{"compound": "Cu₃Ga₃SiSe₈", "space_group": "P-4, tetragonal", "method": "DFT (PBEsol)", "volume per atom [Å^3/atom]": 21.9}
{"compound": "Cs₃ThI₇", "space_group": "Cm, monoclinic", "method": "r2SCAN+rVV10", "volume per atom [Å^3/atom]": 52.0}
{"compound": "hexagonal rubidium nickel trifluoride", "space_group": "P6₃/mmc, hexagonal", "method": "r2SCAN+U", "volume per atom [Å^3/atom]": 14.1, "expt.": "volume 14.10 Å³/atom (diffraction)"}
{"compound": "PbO", "space_group": "I4/m", "method": "DFT (PBEsol)", "volume per atom [Å^3/atom]": 22.6, "expt.": "PbO (P4/nmm): volume 19.84 Å³/atom (diffraction)"}
{"compound": "Ca₆AuN", "space_group": "C2/m, monoclinic", "method": "r2SCAN+rVV10", "volume per atom [Å^3/atom]": 30.9}
{"compound": "ordered Cd₀.₂₅Zn₀.₇₅S", "space_group": "P-4m2, tetragonal", "method": "r2SCAN-L", "volume per atom [Å^3/atom]": 21.0}
{"compound": "PbHfO4", "space_group": "P21212", "method": "hybrid DFT (HSE06)", "volume per atom [Å^3/atom]": 12.8}
{"compound": "La₂SbO₅", "space_group": "P-1, triclinic", "method": "r2SCAN+rVV10", "volume per atom [Å^3/atom]": 15.6}
{"compound": "Al₂B₆N₅P₃", "space_group": "P3m1, trigonal", "system": "under biaxial strain of -3% in the (0001) plane", "method": "PET-OMAD-S (machine-learned potential)", "volume per atom [Å^3/atom]": 8.8}
{"compound": "Al2SiO5", "space_group": "Pmmn", "method": "hybrid DFT (HSE06)", "volume per atom [Å^3/atom]": 9.3, "expt.": "Al2SiO5 (P-1): volume 9.14 Å³/atom (diffraction)"}
{"compound": "Ir₄Cu₃", "space_group": "R3, rhombohedral", "method": "CHGNet 0.3.0 (machine-learned potential)", "volume per atom [Å^3/atom]": 13.6}
{"compound": "Ga3Cd2", "space_group": "R-3m", "method": "DFT (PBEsol)", "volume per atom [Å^3/atom]": 19.9}
{"compound": "chromium gallium carbide", "space_group": "P6₃/mmc, hexagonal", "method": "DFT (r2SCAN)", "volume per atom [Å^3/atom]": 11.9}
{"compound": "Hf₃S₄", "space_group": "Cmmm, orthorhombic", "method": "DFT (r2SCAN)", "volume per atom [Å^3/atom]": 18.9}
{"compound": "BaAlSn2", "space_group": "Cmcm", "method": "DFT (r2SCAN)", "volume per atom [Å^3/atom]": 30.5}
{"compound": "Al₃AsS₃", "space_group": "Cm, monoclinic", "method": "hybrid DFT (HSE06)", "volume per atom [Å^3/atom]": 22.5}
{"compound": "Sr₉In₄", "space_group": "I4/m, tetragonal", "method": "DFT (r2SCAN)", "volume per atom [Å^3/atom]": 40.2}
{"compound": "ScCuAuZn", "space_group": "F-43m", "method": "DFT (r2SCAN)", "volume per atom [Å^3/atom]": 16.0}
{"compound": "Bi₂Te₂O₇", "space_group": "C2/m, monoclinic", "method": "DFT (r2SCAN)", "volume per atom [Å^3/atom]": 16.8}
{"compound": "TlAgFe₂Br₈", "space_group": "C2/m, monoclinic", "method": "r2SCAN+U+rVV10", "volume per atom [Å^3/atom]": 32.1}
{"compound": "Ca₂Cu₉Au", "space_group": "Pmmm, orthorhombic", "method": "DFT (r2SCAN)", "volume per atom [Å^3/atom]": 15.2}
{"compound": "dirubidium tungstate", "space_group": "C2/m, monoclinic", "method": "DFT (r2SCAN)", "volume per atom [Å^3/atom]": 20.4, "expt.": "volume 20.38 Å³/atom (diffraction)"}
{"compound": "Sr₃MoO₆", "space_group": "C2/m, monoclinic", "method": "DFT (r2SCAN)", "volume per atom [Å^3/atom]": 14.9}
{"compound": "TaNb4", "space_group": "I4/mmm", "method": "mBEEF", "volume per atom [Å^3/atom]": 17.5}